Calculated properties

Crystal; Space group; Case; lab value; Functional; Remark; Result
D022 TaPd3; I4/mmm; +1.2% uniaxial strain along [100]; -; EAM (force field); -; "strain energy E_s -0.782 meV atom⁻¹; uniaxial stress (+ tensile, − compressive) -1.271 GPa"
Zr6CrSb2; P-62m; -1.5% uniaxial strain along [1-100]; -; DFT-PBEsol; -; computed energy gap 0.00 eV
ZnBeTe₂; Pmn2₁; Li_Be defect, at the defect's most favorable μ limit; -; r2SCAN+rVV10 with HSE06 band edges; -; "energy of formation for net charge 0 with the electron chemical potential at the VBM 1.00 eV; energy of formation for net charge -1 with the electron chemical potential at the VBM 1.06 eV"
Ta₅NbN₆; P6̄2m; -; -; DFT (r2SCAN); -; "mean density of states in a window of roughly ±0.4 eV centred on E_F 0.166 states/eV per atom; maximum phonon frequency at Γ (simulation cell) 678.9 1/cm; enthalpy of mixing ΔH_mix from the P63/mmc end members NbN and TaN -2.970 meV atom⁻¹"
Sr₂IrO₄ (distrontium iridium tetroxide); I4/mmm; -; Sr2IrO4 (I41/acd): bulk modulus = 162 GPa (20 K, synchrotron powder XRD in a diamond anvil cell with helium); DFT (r2SCAN); -; "pressure dependence ∂ν_i/∂P of the highest-frequency vibration 11.3 cm-1/GPa; −d ln ω_max/d ln V 2.44; minimum mode Grüneisen parameter γ_min (ω ≥ 50 cm-1) 0.82; incompressibility 147 GPa"
NaSrFeF6; P212121; -; -; r2SCAN+U; -; "average frequency weighted by the Na partial VDOS 208 1/cm; average frequency weighted by the Sr partial VDOS 136 1/cm; average frequency weighted by the Fe partial VDOS 284 1/cm; average frequency weighted by the F partial VDOS 273 1/cm"
Hg₃Zn₄Se₇; I4̄m2; -; -; DFT (r2SCAN); without LO-TO splitting; highest optical phonon frequency at Γ 224 1/cm
alpha-zinc pyrovanadate; C2/c; -; -; DFT (r2SCAN); without LO-TO splitting; highest optical phonon frequency at Γ 980 1/cm
MgHfIrPt; F-43m; -; -; DFT (r2SCAN); -; density of states at the Fermi level 0.44 per eV per atom
CdIn₄P₄Se; R3m; (112̄0) slab, CdIn₄P₄Se-terminated, with CdIn₄P₄Se beneath, from the bulk band edges; -; hybrid DFT (HSE06); -; surface electron affinity χ 4.35 eV
MnThBr6; P-31m; -; -; r2SCAN+U+rVV10; -; Mn-projected spin moment magnitude from a calculation with spin-orbit coupling 4.55 μ_B
ScMgIrSn; F4̄3m; -; -; DFT (r2SCAN); -; "computed smallest direct gap 1.15 eV; computed electronic band gap E_g with SOC included 0.85 eV"
beta-RuP4; P-1; -; -; DFT (r2SCAN); -; static dielectric constant 19.0
Y₄Ag₃Zn; Pmm2; -; -; DFT (r2SCAN); -; "zz component of the Zn electric-field-gradient tensor in its principal axis system 4.51 ×10²¹ V/m²; asymmetry parameter η of the Zn EFG tensor 0.13; absolute value of eQV_zz/h at the zinc nucleus 13.3 MHz; highest NQR transition frequency for Zn 3.98 MHz"
Ti2Co; Cmcm; -; -; DFT (r2SCAN); -; "Im ε_inter at ħω = 0.5 eV 65; Im ε_inter at ħω = 0.75 eV 37; Im ε_inter at ħω = 1 eV 36; Im ε_inter at ħω = 1.25 eV 31; Im ε_inter at ħω = 1.5 eV 29; Im ε_inter at ħω = 2 eV 22"
La2TiTa3N8; Cm; -; -; DFT-PBEsol; -; "elastic shear modulus 140 GPa; Young's modulus E 350 GPa"